First-principles data

lithium strontium calcium chloride Li$_{2}$SrCaCl$_{6}$ [R3, #146]; r2SCAN+rVV10 shifted to the HSE06 gap; long-wavelength refractive index 1.69; ε$_{inf}$ 2.86; 589 nm refractive index 1.71; double refraction at long wavelengths 0.011; double refraction for 589 nm light 0.012; reciprocal dispersive power 48
strontium tin selenide Sr$_{3}$SnSe$_{4}$ [Pmm2, #25], T/K = 300; r2SCAN+rVV10; a-axis lattice thermal conductivity of a single 100 nm grain 3.3 W/m-K; lattice thermal conductivity along the b axis within a single 100 nm grain 1.7 W/m-K; lattice thermal conductivity along the c axis within a single 100 nm grain 2.9 W/m-K
CaBi2O4 [C2/c], Bi vacancy, site 8f at 0.08 0.26 0.99; r2SCAN with HSE06 band edges (remark: further charges may be stable); N$_{unpaired}$ (q = +2) 1; N$_{unpaired}$ (q = +1) 2; N$_{unpaired}$ (q = 0) 1; N$_{unpaired}$ (q = -1) 0.00; N$_{unpaired}$ (q = -2) 1; N$_{unpaired}$ (q = -3) 0.00
MoPd$_{7}$ intermetallic [I4/mmm, #139]; DFT-r2SCAN; worst-axis ρ$_{0λ}$ 14.2 ×10⁻¹⁶ Ω m²
sphalerite zinc(II) selenide, vacancy-N pair ($\mathrm{Vac_{Zn}}$–$\mathrm{N_{Se}}$); DFT-HSE06 (remark: N_Se–v_Zn can rearrange into a lower defect); (2-/3-) CTL above the VBM 2.38 eV; (2-/3-) CTL below the CBM 0.03 eV
PdPtCuAl intermetallic [Pmmm, #47]; DFT-r2SCAN; shortest Pd–Cu bond length 2.63 Å; shortest Pt–Al bond length 2.63 Å
rhombohedral BaTiO$_{3}$(11$\bar{2}$0)/Li$_{3}$Sb(110); r2SCAN+rVV10; work per unit area to separate the interface into two free surfaces 1.14 J m⁻²; closest atomic contact across the interface 1.80 Å; interface dipole -0.678 eV
diopside (calcium magnesium metasilicate) [C2/c, #15]; r2SCAN+D3; atomic volume 10.8 Å3/atom [observed: volume 10.98 Å³/atom (diffraction)]
Ba1 La1 N1 O1 [Pmc2$_{1}$, #26]; r2SCAN shifted to the HSE06 gap; refractive index along the a axis at 589 nm 2.41; n$_{b}$(589 nm) 2.49; RI at 589 nm (along c) 2.36
yttrium copper antimonide YCuSb$_{2}$ [P4/nmm, #129], (100) face, slab thickness = 4.3 Å; MACE-MPA-0 (machine-learned potential); surface energy per unit area 0.62 J m⁻²
lead tin zinc telluride Pb$_{3}$SnZnTe$_{5}$ [R3m, #160]; DFT-HSE06 (remark: doubtful: the gap is so narrow that the bands may be crossed or inverted); computed direct band gap 0.654 eV
Rb2Pu2TiSe6 [C2/m]; DFT-HSE06; computed E$_{g}$ 0.95 eV
Ti$_{6}$CoRh$_{5}$ intermetallic [Cmmm, #65]; DFT-r2SCAN; total magnetic moment per atom 0.00 μB/atom
Cu3Ga3Te4Se2 [C2], neutral Se vacancy, site 2a at 0 0.25 0, Se-rich; r2SCAN+rVV10; formation energy 2.81 eV
calcium cobalt scandium oxide Ca$_{6}$Co$_{3}$ScO$_{12}$ [C2, #5]; r2SCAN+U; ΔE$_{f}$ -2.68 eV per atom
Ag2 Be1 Ge1 O4 [I$\bar{4}$, #82], electron transport; HSE06 with spin–orbit coupling; thermopower at 300 K for a doping level of 1e+18 cm⁻³ -358 uV/K; thermopower at 300 K for a doping level of 1e+19 cm⁻³ -173 uV/K; thermopower at 300 K for a doping level of 1e+20 cm⁻³ -49 uV/K
sodium gallium tungsten oxide NaGaW$_{2}$O$_{8}$ [P$\bar{3}$m1, #164]; HSE06+BSE; ground-state direct-exciton binding energy 2.148 eV; optical gap (lowest bright exciton) 4.194 eV; E$_{onset}$ (α = 10 μm⁻¹) 4.664 eV; R(589 nm) 8.950 %; 589 nm refractive index 1.854
C$_{10}$H$_{12}$O$_{4}$N$_{2}$ [P$\bar{1}$, #2]; r2SCAN+rVV10; B/G 2.16; longitudinal speed of sound 4.80 km s⁻¹; shear wave velocity 2.57 km s⁻¹; average acoustic velocity 2.87 km s⁻¹; T$_{D}$ 419 K; minimum lattice thermal conductivity κ$_{min}$ 1.3 W/m-K
NbNiZn intermetallic [P$\bar{6}$2m, #189]; DFT-r2SCAN; absorptive part of the interband relative permittivity at 0.5 eV 38; absorptive part of the interband relative permittivity at 0.75 eV 44; absorptive part of the interband relative permittivity at 1 eV 39; absorptive part of the interband relative permittivity at 1.25 eV 33; absorptive part of the interband relative permittivity at 1.5 eV 35; absorptive part of the interband relative permittivity at 2 eV 28
CuInO$_{2}$(01$\bar{1}$2)/TlInSe$_{2}$(110); r2SCAN+rVV10 with HSE06 band edges; barrier height for holes going from CuInO$_{2}$ to TlInSe$_{2}$ -0.36 eV
Ga1 O6 Sb1 Sr2 [P2$_{1}$/c, #14]; DFT-r2SCAN; ΔE$_{f}$ -2.47 eV per atom
vanadium tungsten boride V$_{3}$W$_{3}$B$_{8}$ [Pmm2, #25]; DFT-r2SCAN; K$_{0}$ 320 GPa
Sr2AlNbO6 [Fm-3m], La on Sr's site, in the growth that favours it most; r2SCAN with HSE06 band edges (remark: further charges may be stable); ΔE$_{f}$(q = +1) with the Fermi energy at the VBM -3.53 eV; ΔE$_{f}$(q = 0) with the Fermi energy at the VBM 0.42 eV
lanthanum zinc aluminum silicide La$_{2}$Zn$_{4}$Al$_{3}$Si [P$\bar{4}$m2, #115]; DFT-r2SCAN; crystal density 5.50 g/cc
calcium zinc oxide CaZn$_{3}$O$_{4}$ [Cm, #8], T/K = 300; DFT-r2SCAN; lattice thermal conductivity κ$_{L}$ in the a direction 9.8 W/m-K; b-axis lattice thermal conductivity 13 W/m-K; phonon thermal conductivity parallel to c 7.8 W/m-K
C$_{7}$H$_{5}$F$_{2}$NO [P2$_{1}$, #4]; r2SCAN+rVV10 shifted to the HSE06 gap; photon energy at which the direct absorption coefficient reaches 1 μm⁻¹ 5.01 eV; computed absorption onset relative to the band gap 0.22 eV; photon energy at which the direct absorption coefficient reaches 10 μm⁻¹ 5.10 eV; direct absorption coefficient at 589 nm 0.00 per μm; ideal solar cell efficiency for a 0.5 μm thick absorber with direct absorption only 0.0 %
BaZn3As3 [Pm-3n]; DFT-r2SCAN; K$_{0}$ 59 GPa
CaLaMgAl intermetallic [F$\bar{4}$3m, #216]; DFT-r2SCAN; atomic volume 28.5 Å3/atom
Ba3 N2 O1 Zn1 [P4/mmm, #123], interstitial H ($\mathrm{H_{i}}$); DFT-HSE06; (+/0) CTL above the VBM 1.29 eV; (+/0) CTL below the CBM 0.00 eV
Cd2 S3 Se1 Zn2 [P1, #1]; GLLB-SC; electron effective mass 0.15 m₀
As1 Nd1 O1 Ru1 [P4/nmm, #129], (100) face, terminated by As1 Nd1 O1 Ru1 over As1 Nd1 O1 Ru1; DFT-r2SCAN; tensile surface stress τ averaged over in-plane directions 0.7 N/m
Ba2 O1 Sb2 Zn2 [P6$_{3}$/mmc, #194], electron transport; r2SCAN with spin–orbit coupling (remark: The undoped crystal's own electrons and holes change the coefficient by 10 μV/K or more up to 10¹⁸ per cm³ at 900 K, and the second set's often at heavier doping and lower temperature too. Those values hang on the gap, and on giving electrons and holes the same relaxation time. r2SCAN usually makes a gap too narrow. HSE06 gives these bands a gap of 0.85 eV); thermopower at 900 K for a doping level of 1e+18 cm⁻³ -333 uV/K; thermopower at 900 K for a doping level of 1e+19 cm⁻³ -422 uV/K; thermopower at 900 K for a doping level of 1e+20 cm⁻³ -239 uV/K; thermopower at 900 K for a doping level of 1e+21 cm⁻³ -85 uV/K